Simulation summary

- C4Y3 (space group P4/mnc): r²SCAN formation energy -0.47 eV per atom
- Cl3FeRb (space group C2/c): r2SCAN+U elastic constant (C11) 29.7 GPa, elastic constant (C12) 15.9 GPa, elastic constant (C13) 9.8 GPa, elastic constant (C22) 29.7 GPa, elastic constant (C23) 6.8 GPa, elastic constant (C33) 45.1 GPa
- CoGaV (space group P-62m): r²SCAN volume 12.3 Å³ per atom
- tetragonal arsenic(V) oxide: r²SCAN largest Pockels coefficient 0.42 pm/V, largest n3r 2.61 pm/V, largest n3r over the permittivity along the field 0.32 pm/V
- Ca2GeNSr (space group P4/mmm): r²SCAN bulk modulus 54 GPa
- Ag3FSe (space group P2_1/c): r²SCAN energy above hull 0.0 meV/atom, cohesive energy 2.98 eV/atom, density 7.29 g/cm³
- AgPt5Sc4 (space group P4/mmm): r²SCAN electrons per atom (filled shells, Sc 3d) 1.8, band centre from the Fermi level (filled shells, Sc 3d) -3.03 eV, electrons per atom (filled shells, Pt 5d) 9.0, band centre from the Fermi level (filled shells, Pt 5d) -3.61 eV, electrons per atom (filled shells, Ag 4d) 9.8, band centre from the Fermi level (filled shells, Ag 4d) -4.94 eV
- IrMoPt2 (space group Pmm2), 193Ir Mössbauer spectrum: r²SCAN isomer shift against Ir metal (Ir) 0.31 mm/s
- Al2NP(11-20) slab (space group R3m), 3.5 Å film: r²SCAN theoretical band gap 3.15 eV
- Ba2H2Se (space group P-3m1): BEEF-vdW hole mass (harmonic mean over directions) 0.754 m_e, shear modulus (Hill average) 18.17 GPa, Young's modulus (Hill average) 45.21 GPa, elastic constant C11 50.42 GPa, elastic constant C12 15.45 GPa
- Hf5MnSb2 (space group I4/mcm): r²SCAN site moments (Mn) 2.62 μB
- beryllium silicon nitride (space group Cm): r²SCAN formation energy -1.36 eV per atom
- Ba2CoO2Te2Zn (space group P3m1): r2SCAN+rVV10 electrons per atom (filled shells, Ba 5p) 5.9, band centre from the valence band top (filled shells, Ba 5p) -12.19 eV, electrons per atom (filled shells, Zn 3d) 9.9, band centre from the valence band top (filled shells, Zn 3d) -6.72 eV, electrons per atom (filled shells, Co 3d) 7.5, band centre from the valence band top (filled shells, Co 3d) -2.34 eV
- MoSe4Te4W3 (space group P3m1): r2SCAN+rVV10 hole mass (in the ab plane) 0.55 m_e
- O8SnSrV2 (space group C2/c): HSE06 electronic permittivity 3.34, refractive index 1.83, birefringence 0.069, reflectance below the gap 0.086, electronic polarisability 18.6 Å³ per formula unit
- Na3O4Pu (space group Cmmm): r²SCAN energy above hull 8 meV/atom, cohesive energy 4.64 eV/atom, density 5.88 g/cm³, formation energy with spin-orbit coupling -2.451 eV/atom
- Y3PdPt2 (space group Cmmm): r²SCAN interband ε2 (0.5 eV) 22, interband ε2 (0.75 eV) 8.3, interband ε2 (1 eV) 5.2, interband ε2 (1.25 eV) 6.4, interband ε2 (1.5 eV) 11, interband ε2 (2 eV) 8.7
- CaIrF6 (space group R-3): r²SCAN mean phonon frequency (Ca) 217 cm-1, mean phonon frequency (Ir) 188 cm-1, mean phonon frequency (F) 287 cm-1
- anosovite-type Ta3N5(110) on a cubic MgAl2O4(111) substrate: r2SCAN+rVV10 with HSE06 band edges valence offset (film less substrate) 2.17 eV, conduction offset (film less substrate) -2.86 eV
- SiH3I (space group P21/c): r2SCAN+rVV10 volume 19.0 Å³ per atom [experiment: volume = 19.59 Å³/atom (diffraction)]
- TiGeMoO6 (space group P-31c), at 600 K: r2SCAN+U cubic forces at classical thermal displacements percent of harmonic 18, four phonon percent of heat carrying phonons scattering 8, tunnelling percent of conductivity 22
- C8H12N6O6 (space group P2_1/c): r2SCAN+rVV10 volume 8.8 Å³ per atom
- Pd2Ta (space group Immm), +1.2% biaxial strain in the (001) plane: HSE06 (remark: doubtful: the average over energy may be far from the value at the Fermi level itself, and can even change the other way) density of states within about 0.2 eV of the Fermi level 0.453 states/eV per atom
- FeRh4V4 (space group I4/mmm): r²SCAN (remark: metallic, and in good metals electrons carry most of the heat) bulk over shear modulus 3.44, longitudinal sound speed 5.79 km/s, transverse sound speed 2.65 km/s, mean sound speed 2.99 km/s, Debye temperature 375 K, minimum lattice thermal conductivity 1.1 W/(m K)
- Al4O8Sn (space group C2/m): HSE06 theoretical least direct gap 5.05 eV
- Li2SiTe4Zn (space group I-42m): an optimally tuned hybrid (PBE-based) tuned share of exact exchange at short range 36.8 %, spread of the Wannier function that it's tuned on 2.86 Å²
- NPtSc3 (space group Pnma): r²SCAN elastic constant (C11) 192 GPa, elastic constant (C12) 118 GPa, elastic constant (C13) 76.2 GPa, elastic constant (C22) 184 GPa, elastic constant (C23) 120 GPa, elastic constant (C33) 226 GPa
- maricite-type AgMgO4V, vacancy on the vanadium sublattice (v_V): r2SCAN with HSE06 band edges (remark: further charges may be stable) zero phonon line (electron capture at charge -1) 1.99 eV, relaxation energy (electron capture at charge -1) 0.44 eV, mean phonon energy (electron capture at charge -1) 52 meV, lower bound on the Huang Rhys factor (electron capture at charge -1) 8.4
- B4GdIr4 (space group P4_2/n): r²SCAN sizes of spin moments (with spin-orbit coupling, Gd) 6.98 μB
- CoF6InNa (space group P-31c): r2SCAN+U electron density of states mass 0.50 m_e, effective density of conduction states at 300 K 8.9e+18 per cm³, distance to the next conduction band of its spin 0.44 eV, distance to the conduction bottom of the other spin 0.02 eV, hole density of states mass 30 m_e, effective density of valence states at 300 K 4.2e+21 per cm³
- Hf2IrPd (space group Fm-3m), on the lattice of Hf2MnIr: WC density of states within about 0.2 eV of the Fermi level 0.720 states/eV per atom
- magnesium selenate (space group Cmcm), at 300 K: r²SCAN lattice thermal conductivity 8.7 W/(m K), isotopically pure lattice thermal conductivity 8.8 W/(m K), lattice thermal conductivity in 100 nm grains 6.3 W/(m K), lattice thermal diffusivity 3.6 mm²/s, isochoric heat capacity 2.43 MJ/(m³ K), heat capacity weighted anharmonic linewidth percent of frequency 1.8